Simulation summary

Task: estimate the r2SCAN+rVV10 result for the (110) surface plane of c-BP (film 14.4 angstroms in thickness).
Answer: calculated direct band gap 1.623 eV
In the lab, BP (F-43m) shows a smallest direct gap of 4.25 eV (film, photo- and electroreflectance).

Q: What does rSCAN give for Cs3F2I (space group P-3m1)?
A: The calculated direct band gap is 3.765 eV.

Q: What does evGW@r2SCAN give for MgTiO3 (space group C2/m) (on the lattice of MgSiO3)?
A: The calculated direct band gap is 7.664 eV.
Experimentally, unstrained MgTiO3 (R-3) has a band gap of 3.7 eV (298 K).

Q: What does B1WC give for orthorhombic GaIn2AlN4 (space group Cmmm) (in the ScIn2AlN4 lattice)?
A: The calculated direct band gap is 1.425 eV.

Task: estimate the HISS+SOC result for Rb2Au2HfS4 (space group C222) (on the lattice of Rb2Ag2HfS4).
Answer: calculated direct band gap 2.538 eV

Q: What does DFT-PBEsol give for Cd5S4Se (space group R3m)?
A: The calculated direct band gap is 0.652 eV.

Q: What does DD-RSH-CAM give for rhombohedral CAl4Cl6O (space group R3m) (at p = 1 GPa)?
A: The calculated direct band gap is 4.479 eV.

Q: What does hybrid DFT (HSE06) give for tetragonal Ba2HfZrO6 (space group P4/mmm) ((001)-plane biaxial strain: -2.4%)?
A: The calculated direct band gap is 4.898 eV.

Task: estimate the WC result for cubic Cs2HgPbCl6 (space group Fm-3m).
Answer: calculated direct band gap 2.158 eV

Q: What does DFT (LDA) give for orthorhombic MgCd5Se6 (space group C222)?
A: The calculated direct band gap is 0.613 eV.

Task: estimate the ωB97X result for ZrS2I2 (space group P-1) (+1.5% biaxial strain in the (001) plane).
Answer: calculated direct band gap 6.848 eV

Task: estimate the DFT-PBEsol result for Sr2SeH2 (space group I4/mmm).
Answer: calculated direct band gap 2.232 eV

Q: What does hybrid DFT (HSE06) give for rhombohedral Ca4SiGe (space group R-3m)?
A: The calculated direct band gap is 1.047 eV.

Task: estimate the TPSS result for monoclinic PtSBr2 (space group P21/m).
Answer: calculated direct band gap 1.523 eV

Q: What does MN12-L give for rhombohedral ScAgSeTe (space group R-3m) (at p = 1.5 GPa)?
A: The calculated direct band gap is 1.677 eV.

Q: What does DFT (LDA) give for PbSc2S4 (space group R-3m)?
A: The calculated direct band gap is 1.650 eV.

Q: What does hybrid DFT (HSE06) give for monoclinic YScGa2N4 (space group C2/m) (in the YScIn2N4 lattice)?
A: The calculated direct band gap is 2.437 eV.

Task: estimate the RS-DDH+SOC result for C10H10Br4N2Pt (space group C2/m) (+1.5% shear strain between [001] and [010]).
Answer: calculated direct band gap 2.368 eV

Task: estimate the WC result for SrCd2O3 (space group P-3m1).
Answer: calculated direct band gap 0.878 eV

Q: What does HSEsol give for the (100) surface plane of tetragonal NaAcPb2S4 (space group I4/mmm) (film 11.8 angstroms in thickness)?
A: The calculated direct band gap is 2.233 eV.

Task: estimate the LMBJ result for monoclinic Rb2KTlI4 (space group P2/m) (+2.4% [100] uniaxial strain, lateral dimensions fixed).
Answer: calculated direct band gap 4.657 eV

Q: What does DSH give for monoclinic Ca3Al2As4 (space group C2/c) (+2.4% (010) biaxial strain, out-of-plane dimension fixed)?
A: The calculated direct band gap is 2.034 eV.

Q: What does PBEsol0 give for wurtzite LiBr (space group P63mc)?
A: The calculated direct band gap is 6.567 eV.
In the lab, LiBr (NaCl structure, Fm-3m) shows a band gap of 7.6 eV.

Task: estimate the hybrid DFT (HSE06) result for rhombohedral Sr2BN2I (space group R-3m).
Answer: calculated direct band gap 3.913 eV

Task: estimate the DFT-PBEsol result for the (100) surface plane of tetragonal MgCu2SiSe4 (space group I-42m) (film 8.5 angstroms in thickness) (remark: doubtful: the cells may differ in a second way, such as a distortion that only some of them made, so their differences needn't come from the stated change).
Answer: calculated direct band gap 1.120 eV

Q: What does hybrid DFT (HSE06) give for rhombohedral Mg2Cd3SeTe4 (space group R3m) ((10-10)-plane biaxial strain: +1.6%)?
A: The calculated direct band gap is 1.354 eV, the strain energy per atom is 3.278 meV atom⁻¹ and the mean biaxial stress (tension positive) is 0.981 GPa.

Q: What does CAM-B3LYP give for trigonal Al3NPAs (space group P3m1)?
A: The calculated direct band gap is 3.059 eV.

Q: What does r2SCANh give for Hg2Mg4SeTe5 (space group P3m1) (-0.8% uniaxial strain along [11-20])?
A: The calculated direct band gap is 0.738 eV.

Task: estimate the hybrid DFT (HSE06) result for orthorhombic In4GaP3As2 (space group Imm2).
Answer: calculated direct band gap 0.956 eV and 50th-percentile optical transition energy 4.619 eV

Task: estimate the r2SCAN+D3(BJ) result for C5H5N3O (space group P-1) (at 8 GPa).
Answer: calculated direct band gap 2.225 eV

Q: What does hybrid DFT (HSE06) give for tetragonal Ba2TiSnO6 (space group P4/mmm) (under +1.8% shear between [001] and [110])?
A: The calculated direct band gap is 4.482 eV, the strain energy per atom is 1.587 meV atom⁻¹ and the stress in shear is 2.121 GPa.

Q: What does DFT (r2SCAN) give for tetragonal Cs2SH2Br4 (space group I4/mmm)?
A: The calculated direct band gap is 0.806 eV.